SnPbMgSe3 [P3m1] by PET-MAD-S 1.6 (machine-learned potential) (remark: without LO-TO splitting) => highest zone-center phonon frequency 235 cm-1
ReNb8 [I4/mmm] by PET-OMat-S (machine-learned potential) (remark: without LO-TO splitting) => highest zone-center phonon frequency 212 cm-1
BaCaVF6 [P-31c] by r2SCAN+U (remark: without LO-TO splitting) => highest zone-center phonon frequency 481 cm-1
zircon-type HfSiO4, under +4.5% shear between [110] and [001] by r²SCAN (remark: without LO-TO splitting) => highest zone-center phonon frequency 1036 cm-1; vs observed: unstrained HfSiO4 (I41/amd): highest zone-centre phonon = 1022 cm⁻¹ (powder, Raman spectroscopy)